First-principles data

Within r2SCAN+rVV10, tetragonal RbAgAl2S4 (I-4) is found to have a density ρ of 3.38 g/cm^3, a decomposition energy (negative if stable) of 115 meV atom⁻¹ and an E_coh of 4.08 eV atom⁻¹.

Within r2SCAN+rVV10, with polar phonons by Feynman's polaron, monoclinic BiI2Br (C2/m) is found to have a large-polaron mass m_pol (electrons) of 0.778 m_0.

tetragonal TiPtCoAl (P4mm) was studied in PET-OMat-S (machine-learned potential), where its lowest zone-centre optic mode frequency (negative when imaginary) equals 115.1 cm-1.

rhombohedral NiMnS2 (R3m) was studied in DFT-r2SCAN, where its maximum on-site magnetic moment equals 3.94 μ_B, its μ_0M_s equals 0.48 T, its absolute spin polarisation at the Fermi level equals 70 % and its ferromagnetic stabilization energy relative to the lowest competing magnetic order equals 15 meV per magnetic atom.

Within DFT-HSE06, cubic cesium thallium trichloride (Fm-3m) is found to have a calculated smallest valence-to-conduction band separation at the same k-point of 2.16 eV.

Within DFT-r2SCAN, Cu2CoGeS4 (I-42m) is found to have a calculated smallest valence-to-conduction band separation at the same k-point of 0.77 eV.

Within DFT-r2SCAN, hexagonal LiLaAsH (P-6m2) is found to have a density ρ of 5.47 g/cm^3 and an E_coh of 3.89 eV atom⁻¹.

The (11-20) facet of trigonal ordered MgS0.75Te0.25 (P3m1) (10.4 Å film) was studied in PET-OMat-S (machine-learned potential), where its surface energy per unit area equals 0.36 J/m^2.

Sn2Sb2Te3Se2 (P-3m1) was studied in r2SCAN+rVV10, where its density ρ equals 6.21 g/cm^3, its decomposition energy (negative if stable) equals 51 meV atom⁻¹, its E_coh equals 3.06 eV atom⁻¹ and its total DOS at the Fermi energy equals 0.04 per eV per atom.

Within AM05, monoclinic Cd4HgZnSe3Te3 (Cm) (remark: doubtful: it includes the strain energy of another functional's geometry) is found to have an enthalpy of mixing ΔH_mix from the Cm end members Cd5ZnSe3Te3 and Hg5ZnSe3Te3 of 3.314 meV atom⁻¹.

Within PET-OMAD-S (machine-learned potential), half-Heusler LuPdSb (F-43m) (remark: without LO-TO splitting) is found to have a highest-frequency Γ mode without LO–TO splitting of 152 cm-1.

The (010) facet of monoclinic ordered Sb2Se1.5Te1.5 (C2/m) (8.3 Å film) was studied in DFT-PBE, where its calculated smallest valence-to-conduction band gap at the same k-point equals 0.762 eV.

rhombohedral Li4ZnAs2 (R3m) was studied in an optimally tuned hybrid (PBE-based, with a spin-orbit correction), where its min. direct gap minus Eg (optimally tuned hybrid DFT) equals 0.00 eV.

Within DFT-PBEsol, cubic CaTl3 (Pm-3m) is found to have a cell volume per atom of 26.8 Å³/atom. In the lab, it shows a volume of 27.54 Å³/atom (diffraction).

CsNaLi2(N3)4 (C2) was studied in DFT-r2SCAN, where its formation energy per atom equals -0.11 eV atom⁻¹.

Ba2CdO2S (R3m) (gap: HSE06, wavelength: 589, thickness: 500) was studied in r2SCAN with independent particles and HSE06's gap, where its high-frequency dielectric constant ε∞ in the independent-particle approximation equals 4.26.

Within phonons alone in r2SCAN, at 300 K, tetragonal BaZnGaPb2 (I4mm) is found to have an electron MFP at room temperature from r²SCAN of 11.7 nm.

trigonal La3Mg2In (P-3m1) was studied in linear response in r2SCAN, where its λ equals 0.69.

rock-salt scandium arsenide (Fm-3m) was studied in DFT-r2SCAN, where its density ρ equals 4.85 g/cm^3, its decomposition energy (negative if stable) equals -408 meV atom⁻¹, its E_coh equals 5.04 eV atom⁻¹ and its total DOS at the Fermi energy equals 0.11 per eV per atom. Experimentally, it has a cohesive energy of 945 kJ/mol, or 4.9 eV per atom (heats of formation).

rhombohedral Ti3Fe2Co2Sn (R-3m) was studied in DFT-PBEsol, where its maximum on-site magnetic moment equals 0.79 μ_B, its μ_0M_s equals 0.22 T, its absolute spin polarisation at the Fermi level equals 100 % and its ferromagnetic stabilization energy relative to the lowest competing magnetic order equals 7 meV per magnetic atom.

Within DFT-PBEsol, B2 ScPt is found to have a cell volume per atom of 17.3 Å³/atom. As measured, ScPt (Pm-3m) has a volume of 17.48 Å³/atom (diffraction).

Within DFT-r2SCAN, tetragonal K2OsTaO6 (P4/mmm) is found to have a density ρ of 7.40 g/cm^3 and an E_coh of 5.68 eV atom⁻¹.

cubic KRuO3 (Pm-3m) was studied in DFT-HSE06, where its calculated smallest valence-to-conduction band separation at the same k-point equals 1.41 eV.

Within DFT-PBEsol, trigonal HfMoCN (P3m1) is found to have a density of states within about 0.2 eV of the Fermi energy of 0.358 states/eV per atom, an average vF of 3.573 10⁵ m/s, a G_Hill of 178.9 GPa, a Young's modulus E in the Hill approximation of 447.0 GPa, an elastic constant C11 of 523.5 GPa and an elastic constant C12 of 197.9 GPa.